orthorhombic dipotassium sulfate / PBE / elastic constant C33 43.9 GPa / elastic constant C44 6.9 GPa / elastic constant C66 16.2 GPa
Ca2LaTaO6 (space group P-1), (01-1) surface / r²SCAN / surface energy 1.19 J/m2
Hf3Ru2Cu (space group #123), 99Ru Mössbauer spectrum / r²SCAN / isomer shift against Ru metal (Ru) -0.03 mm/s / quadrupole coupling (Ru) 0.03 mm/s
Ni4Pt (space group #87), (121) surface, terminated by Ni4Pt over Ni4Pt / r²SCAN / outer atoms move out from slab middle (Ni) -0.03 Å / outer atoms move out from slab middle (Pt) 0.01 Å
zincblende gallium mononitride, Ga_{N} defect / r2SCAN with HSE06 band edges (remark: further charges may be stable) / emission width at 300 K (electron capture at charge +2) 0.40 eV
VMo2O6 (space group Pmn21), gap: HSE06, wavelength: 365, period: 100, width: 30, height: 150 / r2SCAN+U, with independent particles / film's refractive index n at 365 nm 2.52 / film's extinction coefficient k at 365 nm 0.49
HgCd2Te2Se (space group #36) / GW (G₀W₀@r2SCAN) / calculated band gap 1.04 eV
CeCuAl3 (space group #107) / r²SCAN / largest spin moment within a sphere 0.90 μB; vs experiment: ordered moment = 0.28 μB (for Ce, the largest in an amplitude-modulated structure, below 2.7 K, by neutron diffraction, on a single crystal)
BaAu4In (space group #12) / r²SCAN / shear modulus 12.8 GPa / Young's modulus 36.3 GPa / Poisson ratio 0.42 / density 12 g/cm³ / hydrostatic bulk modulus 73.2 GPa / universal anisotropy index 2.3
cubic Au(111) on a cubic CaO(100) substrate / r2SCAN+rVV10 (remark: this method failed a lab check: work of separation) / work of separation 0.786 J/m²
MnIn2HfO6 (space group #146) / r2SCAN+U and HSE06 / electronic permittivity 4.10 / ionic permittivity 10.4 / refractive index 2.02 / birefringence 0.060 / reflectance below the gap 0.115 / electronic polarisability 15.2 Å³ per formula unit
Sb3Te (space group #25) / r2SCAN+rVV10 / resistivity times mean free path along worst axis 13.6 ×10⁻¹⁶ Ω m²